First-principles data

PBEsol predicts that rhombohedral Al2PAs [R3m, rhombohedral] has a lowest optical phonon at the zone centre (negative if imaginary) of 85.50 cm⁻¹, a mean electronic relative permittivity of 8.930, a long-wavelength refractive index (mean over directions) of 2.988 and a birefringence (extraordinary less ordinary index) of 0.001.
r2SCAN predicts that hexagonal Mg3AuAl3Ge2 [P-62m, hexagonal] has a states at the Fermi level per eV per atom of its element (Au 5d) of 0.079, a states at the Fermi level per eV per atom of its element (Al 3p) of 0.17, a states at the Fermi level per eV per atom of its element (Ge 4s) of 0.033 and a states at the Fermi level per eV per atom of its element (Ge 4p) of 0.15.
r2SCAN+rVV10 with HSE06 band edges gives R-3m PtCoO2(0001) on Pnna GeAsSe(001) (remark: this method failed a lab check: a barrier's change between two metals on one substrate) an electron barrier of 1.11 eV and a hole barrier of 1.17 eV.
r2SCAN+U+rVV10 gives K2AgCuCl6 [C2/m] a calculated band gap of 0.0 eV.
r2SCAN predicts that a neutral interstitial B atom in monoclinic RuPtO4 [P2_1/c, monoclinic] (pure-element reservoirs, 24-atom supercell) has a formation energy of -0.9 eV.
HSE06 predicts that monoclinic SrAgF4 [C2/m, monoclinic] has an electronic permittivity of 2.51, a refractive index of 1.58, a birefringence of 0.214, a reflectance below the gap of 0.051 and an electronic polarisability of 7.41 Å³ per formula unit.
PBEsol predicts that trigonal Hf3GaB3Sb2 [P321, trigonal] has a bulk modulus of 103 GPa.
r2SCAN predicts that the orthorhombic RuIn2(0 1 0) surface [Fddd, orthorhombic] has a surface energy of 0.5 J/m2.
r2SCAN+U gives Ba2LuCrO6 [Fm-3m] a nearest neighbours (Cr–O) of 1.89 Å, a nearest neighbours (Lu–O) of 2.19 Å and a nearest neighbours (Ba–O) of 2.89 Å.
LDA predicts that cubic MgPdF6 [Pn-3, cubic] has a volume of 12 Å³/atom. As measured, MgPdF6 (R-3) has a volume of 12.06 Å³/atom (diffraction).
r2SCAN predicts that CsCl-type PuAs has a sizes of spin moments (with spin-orbit coupling, Pu) of 4.84 μB.
r2SCAN predicts that Sr2Ag7Al12 [P-6] has an interband ε2 (3 eV) of 14 and an interband ε2 (5 eV) of 3.2.
r2SCAN predicts that orthorhombic Nb2PdPt [Cmmm, orthorhombic] (remark: metallic, and in good metals electrons carry most of the heat) has a bulk over shear modulus of 2.28, a longitudinal sound speed of 5.36 km/s, a transverse sound speed of 2.82 km/s, a mean sound speed of 3.15 km/s, a Debye temperature of 371 K and a minimum lattice thermal conductivity of 0.96 W/(m K).
r2SCAN gives MgHgO2 [R-3m] a density of 8.00 g/cm³, an energy above competing phases of -2 meV/atom and a cohesive energy of 3.65 eV/atom.
r2SCAN gives Th2CmO6 [P-3m1] a spin polarisation of current of 100 %.
r2SCAN+U predicts that monoclinic Ca2NiIO6 [P2_1/c, monoclinic] has a plasma frequency of 0.90 eV, a rms Fermi velocity of 2.17 ×10⁵ m/s, a resistivity times mean free path of 143 ×10⁻¹⁶ Ω m², a lowest plasma frequency of 0.82 eV, a highest plasma frequency of 1.00 eV and a resistivity times mean free path along best axis of 121 ×10⁻¹⁶ Ω m².
r2SCAN predicts that the orthorhombic NaLuTi2O6(1 1 0) surface [Pmn2_1, orthorhombic] has a surface energy of 1.3 J/m2.
r2SCAN predicts that the rhombohedral CaAuAl4Ge2(10-14) surface [R-3m, rhombohedral] (terminated by Al over Al and Ge) has a tensile surface stress averaged over directions of 0.8 N/m.
r2SCAN predicts that KTaS5 [P21/c] has an elastic constant (C11) of 21.6 GPa, an elastic constant (C12) of 7.1 GPa, an elastic constant (C13) of 15.0 GPa, an elastic constant (C22) of 88.0 GPa, an elastic constant (C23) of 9.9 GPa and an elastic constant (C33) of 29.1 GPa.
r2SCAN predicts that NbAl4 [I4/m] (remark: doubtful: the cell is unstable against strain in DFT) has an elastic constant C11 of 114.6 GPa, an elastic constant C12 of 155.2 GPa, an elastic constant C13 of 80.68 GPa, an elastic constant C33 of 193.8 GPa and an elastic constant C44 of 63.64 GPa.
HSE06+SOC gives conduction electrons in cubic La3Au3Bi4 [I-43d, cubic] a Seebeck coefficient at 900 K (doping 1e+18 per cm³) of -236 μV/K, a Seebeck coefficient at 900 K (doping 1e+19 per cm³) of -290 μV/K, a Seebeck coefficient at 900 K (doping 1e+20 per cm³) of -245 μV/K and a Seebeck coefficient at 900 K (doping 1e+21 per cm³) of -84 μV/K.
r2SCAN+U gives tetragonal SrCaMn2O6 [I-42m, tetragonal] a field gradient Vzz (Sr) of -3.51 ×10²¹ V/m², a field gradient's asymmetry (Sr) of 0.00, a quadrupole coupling size (Sr) of 25.9 MHz, a highest NQR line (Sr) of 4.32 MHz, a field gradient Vzz (Ca) of -2.09 ×10²¹ V/m² and a field gradient's asymmetry (Ca) of 0.00.
HSE06 gives monoclinic Rb3K4AgBr8 [C2/m, monoclinic] a calculated band gap of 4.2 eV.
r2SCAN predicts that orthorhombic Ba2ZrO3 [Immm, orthorhombic] has a wavelength (dip in reflectance) of 650 nm and a reflectance (dip in reflectance) of 22 %.